Calculated properties

Crystal	Space group	Functional	Result	observed
Ca3CdTe4	P-43m, cubic	r2SCAN+rVV10	shear modulus 4 GPa; Young's modulus 13 GPa	-
FePd6Al	Cmmm, orthorhombic	r²SCAN	shear modulus 57.2 GPa; Young's modulus 155 GPa; Poisson ratio 0.35; density 10.3 g/cm³; hydrostatic bulk modulus 175 GPa; universal anisotropy index 1.1	-
Na3GaB4O9	P21/m, monoclinic	r²SCAN	shear modulus 34.2 GPa; Young's modulus 86.7 GPa; Poisson ratio 0.27; density 2.99 g/cm³; hydrostatic bulk modulus 60.7 GPa; universal anisotropy index 0.90	-
La3Nb2N6	I4/mmm, tetragonal	r²SCAN	shear modulus 83.2 GPa; Young's modulus 214 GPa; Poisson ratio 0.28; density 6.81 g/cm³; hydrostatic bulk modulus 165 GPa; universal anisotropy index 0.30	-
B27 FeB	-	r²SCAN	shear modulus 164 GPa; Young's modulus 401 GPa; Poisson ratio 0.22; density 6.81 g/cm³; hydrostatic bulk modulus 236 GPa; universal anisotropy index 0.21	Young's modulus = 600 GPa (orthorhombic), Poisson's ratio = 0.15, density = 6.75 g/cm³, bulk modulus = 248 GPa (powder, X-ray diffraction in a diamond anvil cell to 24 GPa)
Zn5O2(AsO4)2	P-1	r2SCAN+U+rVV10	shear modulus 38 GPa; Young's modulus 105 GPa	-
Ti5NbIr6	Immm	r²SCAN	shear modulus 99.1 GPa; Young's modulus 263 GPa; Poisson ratio 0.32; density 13.7 g/cm³; hydrostatic bulk modulus 250 GPa; universal anisotropy index 0.08	-
ScNbB4	Immm, orthorhombic	r²SCAN	shear modulus 248 GPa; Young's modulus 558 GPa	-
Sr8ON4	F-43m	r2SCAN+rVV10	shear modulus 18.3 GPa; Young's modulus 48.6 GPa; Poisson ratio 0.33; density 3.97 g/cm³; hydrostatic bulk modulus 46.4 GPa; universal anisotropy index 1.7	-
Ba2RhPtIn4	Amm2, orthorhombic	r²SCAN	shear modulus 24.7 GPa; Young's modulus 63.4 GPa; Poisson ratio 0.28; density 8.06 g/cm³; hydrostatic bulk modulus 42.7 GPa; universal anisotropy index 1.2	-
C11H5F4NO	P-1, triclinic	r2SCAN+rVV10	shear modulus 5.8 GPa; Young's modulus 15.6 GPa; Poisson ratio 0.34; density 1.86 g/cm³; hydrostatic bulk modulus 13.8 GPa; universal anisotropy index 16	-
Ca8Zn2Ga	C2/m, monoclinic	r²SCAN	shear modulus 13.4 GPa; Young's modulus 34.1 GPa; Poisson ratio 0.27; density 2.48 g/cm³; hydrostatic bulk modulus 24.5 GPa; universal anisotropy index 0.68	-
VW5Mo2	I4/mmm	r²SCAN	shear modulus 140 GPa; Young's modulus 362 GPa; Poisson ratio 0.30; density 15.6 g/cm³; hydrostatic bulk modulus 296 GPa; universal anisotropy index 0.11	-
Y3IrO7	Cmcm	r²SCAN	shear modulus 70 GPa; Young's modulus 186 GPa	-
Cu3NiS4	I-42m, tetragonal	r²SCAN	shear modulus 19.9 GPa; Young's modulus 55.6 GPa; Poisson ratio 0.40; density 4.59 g/cm³; hydrostatic bulk modulus 88.5 GPa; universal anisotropy index 0.88	-
Ba3Ir2H12	P-3m1	r²SCAN	shear modulus 16.6 GPa; Young's modulus 43.2 GPa; Poisson ratio 0.30; density 5.81 g/cm³; hydrostatic bulk modulus 36.6 GPa; universal anisotropy index 0.52	-
Sc5Cu4In	P4/mmm, tetragonal	r²SCAN	shear modulus 44.7 GPa; Young's modulus 115 GPa; Poisson ratio 0.29; density 5.47 g/cm³; hydrostatic bulk modulus 90.3 GPa; universal anisotropy index 0.44	-
MnP-type FeAs	Pnma	r²SCAN	shear modulus 87.3 GPa; Young's modulus 200 GPa; Poisson ratio 0.15; density 7.75 g/cm³; hydrostatic bulk modulus 93.3 GPa; universal anisotropy index 0.30	density = 7.86 g/cm³, bulk modulus = 113.5 GPa (orthorhombic MnP-type, powder, 300 K, x-ray diffraction in diamond anvil cell)
sudburyite (PdSb)	P63/mmc	r²SCAN	shear modulus 33 GPa; Young's modulus 91 GPa	-
PdAl6Ge2	P-62m, hexagonal	r²SCAN	shear modulus 17.9 GPa; Young's modulus 50.3 GPa; Poisson ratio 0.41; density 4.57 g/cm³; hydrostatic bulk modulus 87.5 GPa; universal anisotropy index 3.8	-
FeGaF5	C2/m, monoclinic	r2SCAN+U	shear modulus 38.6 GPa; Young's modulus 92.7 GPa; Poisson ratio 0.20; density 4.18 g/cm³; hydrostatic bulk modulus 41.3 GPa; universal anisotropy index 3.9	-
CaCeP2	I41/amd, tetragonal	r²SCAN	shear modulus 41 GPa; Young's modulus 103 GPa	-
dhcp Co	-	r²SCAN	shear modulus 106 GPa; Young's modulus 274 GPa; Poisson ratio 0.30; density 9.16 g/cm³; hydrostatic bulk modulus 223 GPa; universal anisotropy index 0.25	Co (hcp, P63/mmc): Young's modulus = 207 GPa (average); Co (hexagonal, P63/mmc): bulk modulus = 190.4 GPa (single crystal, 298 K, Reuss value from single-crystal elastic constants); Co (phase not stated): Poisson's ratio = 0.31 (polycrystal, derived from measured elastic moduli); Co (α (hexagonal), P63/mmc): shear modulus = 82 GPa; Co (α, hcp, P63/mmc): density = 8.7 g/cm³
Sc5Co2In4	Pbam	r²SCAN	shear modulus 52 GPa; Young's modulus 130 GPa	-